Simulation summary

Calculations on In2IrZn [P63/mmc] with r2SCAN yield a volume of 18.4 Å³ per atom.
With r2SCAN, we obtain for In2NiSc [I4/mmm] a volume of 18.9 Å³ per atom.
Calculations on MgRu3Sb3 [Cm] with r²SCAN+rVV10 yield a volume of 18.0 Å³ per atom.
Calculations on CHf4Mg2N [P-3m1] with mBEEF yield a volume of 17.4 Å³ per atom.
Calculations on CoMnO4 [P2/m] with r²SCAN+U+rVV10 yield a volume of 10.2 Å³ per atom.
With r²SCAN+rVV10, we obtain for Cl4SrZn [I41/a] a volume of 24.9 Å³ per atom.
With AM05, we obtain for BaMgO2 [P4/nmm] a volume of 15.0 Å³ per atom.
Calculations on MgMnSb [Pnma] with r2SCAN yield a volume of 21.0 Å³ per atom.
With r2SCAN, we obtain for SrPd3Si [Imma] a volume of 20.0 Å³ per atom.
Calculations on CsCuK4O2Se [P4/mmm] (uniaxial strain ε = -0.75% along [001]) with PBEsol+D3 yield a volume of 28.0 Å³ per atom.
With PET-OMat-S (machine-learned potential), we obtain for B4PtV3 [Pmmm] a volume of 9.5 Å³ per atom.
With r²SCAN+rVV10, we obtain for NaCa2YTe4 [P2/m] a volume of 31.2 Å³ per atom.
With PBEsol, we obtain for Sc3InN4 [I4/mmm] (at 3 GPa) a volume of 11.4 Å³ per atom.
With r2SCAN, we obtain for Ir5Si2SnY2 [P4/mbm] a volume of 16.8 Å³ per atom.
With GFN1-xTB (tight binding), we obtain for CGeSi2 [C2/m] (remark: doubtful: a label or description may not fit the structure that was computed) a volume of 17.7 Å³ per atom.
With r2SCAN, we obtain for BaCu2Pd3 [P6/mmm] a volume of 18.1 Å³ per atom.
Calculations on C8H6N2O2S4 [P-1] (P = 4 GPa) with HSE06+D3 yield a volume of 10.5 Å³ per atom. When C8H6N2O2S4 (P-1) at ambient pressure is measured, the volume is 12.81 Å³/atom (298 K, diffraction).
Calculations on MgLaYAl [F-43m] with HSE06 yield a volume of 27.0 Å³ per atom.
With HISS, we obtain for CaSi2 [P4332] a volume of 21.4 Å³ per atom. As measured, CaSi2 (P-3m1) has a volume of 22.25 Å³/atom (diffraction).
Calculations on C3Sc4 [I-43d] (spin-paired calculation) with r2SCAN yield a volume of 13.3 Å³ per atom.
Calculations on N2Si [Pa-3] with r2SCAN yield a volume of 7.3 Å³ per atom.
With PBEsol+D3(BJ), we obtain for AgIn2PS2 [I-4m2] a volume of 23.7 Å³ per atom.
Calculations on Br5Fr2Mn [I4mm] with r²SCAN+U+rVV10 yield a volume of 38.8 Å³ per atom.
With HSE06, we obtain for CuGe5Ni4ScTi4 [R3m] a volume of 15.2 Å³ per atom.